Computed values

La<sub>2</sub>GaN<sub>3</sub> (No. 15), H interstitial defect by r²SCAN with HSE06 band edges (remark: further charges may be stable) → ε(-1/+1) − E<sub>v</sub> 1.80 eV, E<sub>c</sub> − ε(-1/+1) 0.83 eV
KTiSn<sub>2</sub>Cl<sub>8</sub> (No. 10) by r²SCAN+U+rVV10 → E(VB) − E(VB−1) in the spin channel of the valence-band maximum 0.38 eV
Mo<sub>5</sub>C<sub>2</sub> (No. 15) by DFT (r2SCAN) → second-order elastic constant C<sub>11</sub> 503 GPa, second-order elastic constant C<sub>12</sub> 181 GPa, second-order elastic constant C<sub>13</sub> 218 GPa, second-order elastic constant C<sub>22</sub> 470 GPa, second-order elastic constant C<sub>23</sub> 233 GPa, second-order elastic constant C<sub>33</sub> 446 GPa
PrRhIn5 (P4/mmm) by DFT (r2SCAN) → 5p-projected electron count per In site in the occupied bands 1.9, centroid of the occupied In 5p PDOS (E<sub>F</sub> = 0) -3.16 eV
FeCu (No. 123) by DFT (r2SCAN) → largest atomic magnetic moment 2.94 μ_B, saturation magnetization 1.43 T, spin polarization ratio at the Fermi energy (absolute value) 53 %, energy change from FM to the most stable non-FM ordering 74 meV per magnetic atom [experiment: Fe0.5Cu0.5 (alloy, Fm-3m): ordered moment = 2.35 μB (for Fe, low-temperature saturation magnetization); FeCu (alloy, Fm-3m): saturation moment per atom = 1.162 μB (0 K, saturation magnetization)]
Mo<sub>2</sub>Co (No. 140) by DFT (r2SCAN) → volume per atom 13.8 A^3/atom
Li<sub>2</sub>ZnGeO<sub>4</sub> (No. 31) by DFT (r2SCAN) → second-order elastic constant C<sub>44</sub> 40.9 GPa, second-order elastic constant C<sub>55</sub> 42.7 GPa, second-order elastic constant C<sub>66</sub> 40.4 GPa
Pt<sub>6</sub>GaSb (No. 225) by PET-OMat-S (machine-learned potential) → lowest zone-centre optic mode frequency (negative when imaginary) -47.31 cm^-1
Ag<sub>2</sub>Mn<sub>2</sub>NpS<sub>6</sub> (No. 12) by DFT (r2SCAN) → volume per atom 20.8 A^3/atom
Co<sub>3</sub>ZnIn<sub>2</sub> (No. 123) by DFT (r2SCAN) → magnetic moment 0.00 μ_B/atom
G-phase Ta<sub>6</sub>Fe<sub>16</sub>Si<sub>7</sub> (No. 225) by DFT (r2SCAN) → magnetic moment 0.00 μ_B/atom
GdBi (No. 225) by r²SCAN+rVV10 → density of states at the Fermi energy 0.12 per eV per atom